DFT results

Crystal  Space group  Case  Theory  Remark  Result  lab value
BaMn3(PO4)3(0 1 1)  Imma, no. 74  outermost layer half a layer of MnO4, subsurface 2 Mn, from the bulk band edges  DFT-r2SCAN  -  E_vac − E_VBM 5.59 eV  -
Co2TaS3  P21/m, no. 11  -  r2SCAN+rVV10  -  volume 17.5 Å^3/atom  -
Ca2ScNbO6  P21/c, no. 14  at 600 K  DFT-r2SCAN  -  phonon frequency below which 50% of the heat is carried 85 cm^-1; phonon frequency below which 90% of the heat is carried 287 cm^-1  -
AlCr2VS6  R3  -  r2SCAN shifted to the HSE06 gap  -  calculated offset of the absorption onset above the band gap 0.25 eV; absorption threshold for vertical transitions at α = 10 μm⁻¹ 2.00 eV; α_direct at λ = 589 nm 8.4 per μm; theoretical maximum power conversion efficiency of a 0.5 μm thick solar cell from direct absorption 22.7 %  -
Al7As4Sb3  R3  +0.8% uniaxial strain along [0001]  MACE-MPA-0 (machine-learned potential)  -  E_strained − E_unstrained 0.515 meV/atom; uniaxial stress σ (positive in tension) 0.796 GPa  -
Sc5Ga4  C2/m, no. 12  -  DFT-r2SCAN  -  elastic modulus c46 -1.7 GPa  -
AlPt  Pmma, no. 51  on the lattice of CoPt  MACE-MPA-0 (machine-learned potential)  -  frequency of the highest optical mode at Γ in the computed cell 373.6 cm^-1  -
ZrTaFeRu  P4mm, no. 99  -  DFT-r2SCAN  -  unsigned quadrupole coupling constant (QCC) of Ta 85.0 MHz; highest nuclear quadrupole resonance frequency of tantalum 18.2 MHz; Vzz(Fe) 1.56 ×10²¹ V/m²; EFG asymmetry parameter η at the Fe site 0.00; Vzz(Ru) 0.62 ×10²¹ V/m²; EFG asymmetry parameter η at the Ru site 0.00  -
PbBiO2Cl  Cmcm, no. 63  -  DFT-r2SCAN  -  u_rms(O) along a at 298 K 0.094 angstrom; b-axis RMS displacement of O at 298 K 0.115 angstrom; O c-axis RMS displacement at 298 K 0.093 angstrom; u_rms(Cl) along a at 298 K 0.141 angstrom; b-axis RMS displacement of Cl at 298 K 0.162 angstrom; Cl c-axis RMS displacement at 298 K 0.134 angstrom  -
spinel HgCr2Se4  -  -  DFT-HSE06  -  calculated VBM–CBM gap 0.44 eV  band gap 0.3 eV (20 K, ARPES)
Ti4MnAl3  P4/mmm, no. 123  -  DFT-r2SCAN  -  average Bader volume of Ti 12.1 Å³; average Bader volume of Mn 16.4 Å³; average Bader volume of Al 19.4 Å³  -
HfTaSb  I4/mmm, no. 139  -  DFT-r2SCAN  -  Hf-5d N(EF) per eV per Hf atom 0.58; Ta-5d N(EF) per eV per Ta atom 0.45; Sb-5s N(EF) per eV per Sb atom 0.010; Sb-5p N(EF) per eV per Sb atom 0.076  -
Sr3CaHf4O12  Pm, no. 6  -  PBE0  -  calculated VBM–CBM gap 6.66 eV  -
KAgSe  P4/nmm  Au substituting for Ag, 1 in 8  PET-OMAD-S (machine-learned potential)  doubtful  ΔE_sub 0.44 eV  -
Sc8N5  R-3m, no. 166  -  r2SCAN+rVV10  -  N(E) within ~0.4 eV of EF 0.418 states/eV per atom  -
AuBi2  Fm-3m, no. 225  -  r2SCAN+rVV10  -  average QTAIM charge of Au -0.72 e; average QTAIM charge of Bi 0.36 e  -
Ba8PdPt2In  P2/m, no. 10  -  DFT-r2SCAN  -  calculated E_gap with SO coupling 0.00 eV  -
Sc4Cu3Au2  C2/m, no. 12  -  DFT-r2SCAN  -  dNN(Cu–Cu) 2.34 angstrom; Sc–Cu nearest-neighbor distance 2.61 angstrom; Cu–Au nearest-neighbor distance 2.76 angstrom  -
La5In2Bi2  Cmce, no. 64  -  DFT-r2SCAN  -  bulk modulus B0 47 GPa  -
hexagonal ruthenium(0001)/tetragonal zirconia(101) junction  -  -  r2SCAN+rVV10  this method failed a lab check: work of separation  interface separation energy 1.65 J/m^2  -
Zr6CoGa2  P-62m, no. 189  -  DFT-r2SCAN  -  bulk modulus B0 114 GPa  -
Rb2AmTa2O7  I4/mmm, no. 139  -  DFT-r2SCAN  -  occupation n_5d per Ta atom 2.4; occupied Ta 5d band center relative to the Fermi level -6.60 eV; occupation n_2p per O atom 4.9; occupied O 2p band center relative to the Fermi level -5.33 eV  -
CaHg2CdF8  I-4m2, no. 119  -  r2SCAN shifted to the HSE06 gap  -  absorption threshold for vertical transitions at α = 1 μm⁻¹ 5.00 eV; calculated offset of the absorption onset above the band gap 0.93 eV; absorption threshold for vertical transitions at α = 10 μm⁻¹ 5.61 eV; α_direct at λ = 589 nm 0.00 per μm; theoretical maximum power conversion efficiency of a 0.5 μm thick solar cell from direct absorption 0.0 %  -
Sr2GaSnP  P21/m  -  r2SCAN+rVV10  -  real part of the dielectric function at 633 nm 7.3; imaginary part of the dielectric constant at a wavelength of 633 nm 10  -
SrPtZn2Ge  Imm2, no. 44  -  DFT-r2SCAN  -  ħω_p (intraband, unscreened) 5.25 eV; smallest principal Drude plasma energy ħω_p 4.90 eV; lowest plasmon energy ħω_pl 12.77 eV; localised surface plasmon Q factor (−ε1/ε2) for 633 nm light 0.58; solar absorptivity of the opaque material 39 %; daylight transmittance of a 10 nm film 37 %  -
BaCaTiSnO6  F-43m, no. 216  -  rigid-ion Morse (force field)  -  elastic-constant Debye temperature TD 556.2 K  -
Ta6PtSn  Pm-3, no. 200  -  DFT-r2SCAN  -  calculated VBM–CBM gap 0.00 eV  -
film of amorphous PTaO5 on gallium nitride  -  -  r2SCAN with hybrid band edges  a learned potential made the glass; this method failed a lab check: barrier for electrons  conduction-band offset ΔEc (PTaO5 relative to GaN) 2.15 eV  -
RbHfF5  Cmce, no. 64  -  DFT-r2SCAN  -  E_hull 0.0 meV/atom; cohesive energy 5.50 eV atom⁻¹; mass per unit volume 5.71 g cm⁻³; formation energy per atom including spin-orbit coupling -3.856 eV atom⁻¹  -
CsAgRu2O8  R-3  -  DFT-r2SCAN  -  bare plasma frequency ωpl 0.69 eV; rms electron group velocity at EF 0.88 ×10⁵ m/s; electrical resistivity times electron MFP 95.5 ×10⁻¹⁶ Ω m²; minimum unscreened plasma frequency 0.56 eV; max. plasma freq. 0.75 eV; ρλ product along the best axis 85.0 ×10⁻¹⁶ Ω m²  -
Ir3InB  Pm-3m, no. 221  -  DFT-r2SCAN  -  average Bader volume of Ir 17.3 Å³; average Bader volume of In 13.7 Å³; average Bader volume of B 5.4 Å³  -
KNaHgTe2  I-4m2, no. 119  -  r2SCAN+rVV10  -  volume 32.6 Å^3/atom  -